Simulation summary

crystal, space group, system, functional, result, expt.
CuTeF6, P-1, -, r²SCAN and HSE06, electronic permittivity 2.80; ionic permittivity 10.3; refractive index 1.67; birefringence 0.115; reflectance below the gap 0.063; electronic polarisability 10.3 Å³ per formula unit, -
La2TiO5, Pnma, -, r2SCAN, "rms displacement at 298 K (La, a) 0.073 Å; rms displacement at 298 K (La, b) 0.065 Å; rms displacement at 298 K (La, c) 0.078 Å; rms displacement at 298 K (Ti, a) 0.064 Å; rms displacement at 298 K (Ti, b) 0.095 Å; rms displacement at 298 K (Ti, c) 0.069 Å", -
AgNb2S4, P3m1, -, r²SCAN+rVV10, states at the Fermi level per eV per atom of its element (Ag 4d) 0.022; states at the Fermi level per eV per atom of its element (Nb 4d) 1.03; states at the Fermi level per eV per atom of its element (S 3p) 0.13, -
Nb, "Fd-3m, cubic", -, r2SCAN, density of states within about 0.2 eV of the Fermi level 0.964 states/eV per atom; shear modulus (Hill average) 47.78 GPa; Young's modulus (Hill average) 131.5 GPa; energy relative to the bcc structure 149.3 meV/atom; Poisson's ratio (Hill average) 0.376; longitudinal speed of sound in a polycrystal 5.400 km/s, "Nb (Im-3m): Poisson's ratio = 0.4 (polycrystal, 295 K), longitudinal speed of sound = 5.03 km/s (ultrasonic); Nb (bcc, Im-3m): shear modulus = 38 GPa, Young's modulus = 105 GPa (298 K)"
monoclinic wolframite-type CuO4W, -, -, r2SCAN, rms displacement along one axis at 298 K (Cu) 0.076 Å; rms displacement along one axis at 298 K (W) 0.061 Å; rms displacement along one axis at 298 K (O) 0.080 Å, -
V8Ru, I4/mmm, "(101) surface, 8.4 Å film", HISS, calculated band gap 0.00 eV, -
BaBiLaO6Sr, "P-1, triclinic", electrons, r²SCAN + spin-orbit coupling, Seebeck coefficient at 600 K (doping 1e+18 per cm³) -590 μV/K; Seebeck coefficient at 600 K (doping 1e+19 per cm³) -394 μV/K; Seebeck coefficient at 600 K (doping 1e+20 per cm³) -212 μV/K; Seebeck coefficient at 600 K (doping 1e+21 per cm³) -80 μV/K, -
Cr3Cu3Li4O16Sb2, "Cm, monoclinic", -, r²SCAN+U, resistivity times mean free path along worst axis 323 ×10⁻¹⁶ Ω m²; spin polarisation of current 100 %, -
PdSr3Zn, "P21/m, monoclinic", -, r2SCAN, absorption of a small sphere in water (400 to 700 nm) 40 μm²/μm³; absorption of a small sphere in water (700 to 1350 nm) 9.6 μm²/μm³, -
AsCoTe, "P21/c, monoclinic", -, r2SCAN, field gradient Vzz (Co) 1.34 ×10²¹ V/m²; field gradient's asymmetry (Co) 0.98; quadrupole coupling size (Co) 13.6 MHz; highest NQR line (Co) 2.61 MHz; field gradient Vzz (As) 21.2 ×10²¹ V/m²; field gradient's asymmetry (As) 0.05, -
Na2PdIrF8, P-1, -, r2SCAN, energy above hull 36 meV/atom; cohesive energy 3.78 eV/atom; density 4.92 g/cm³; formation energy with spin-orbit coupling -2.096 eV/atom, -
AgCaSe3Y, "P21/m, monoclinic", -, r²SCAN+rVV10, "rms displacement at 298 K (Ag, a) 0.154 Å; rms displacement at 298 K (Ag, b) 0.122 Å; rms displacement at 298 K (Ag, c) 0.121 Å; rms displacement at 298 K (Ca, a) 0.110 Å; rms displacement at 298 K (Ca, b) 0.101 Å; rms displacement at 298 K (Ca, c) 0.138 Å", -
CMnY2Zn, "P4/mmm, tetragonal", -, r2SCAN, unscreened plasma energy of free electrons 3.11 eV; least unscreened plasma energy over polarisations 2.76 eV; lowest plasmon 14.06 eV; sunlight absorbed by an opaque piece 51 %; daylight through a 10 nm film 28 %; width of hyperbolic range 0.00 eV, -
C3Nb2Ti, "P-3m1, trigonal", -, r2SCAN, elongation of the equilibrium shape 1; flatness of the equilibrium shape 1.002; share of the equilibrium shape on its main form of face 100 %; mean surface energy of the equilibrium shape 1.63 J/m²; formation energy of a 5 nm particle -0.605 eV per atom; sphericity of the equilibrium shape 0.81, -
AgBiO5Se, "C2/c, monoclinic", -, r²SCAN shifted to the HSE06 gap, calculated onset above band gap 0.24 eV; onset of direct absorption at 10 per μm 3.22 eV; direct absorption at 589 nm 2.3 per μm; efficiency of an ideal solar cell 0.5 μm thick by direct absorption 20.2 %, -
Se8V5, "C2/m, monoclinic", -, r2SCAN, bulk over shear modulus 1.48; longitudinal sound speed 4.65 km/s; transverse sound speed 2.78 km/s; mean sound speed 3.07 km/s; Debye temperature 336 K; minimum lattice thermal conductivity 0.76 W/(m K), -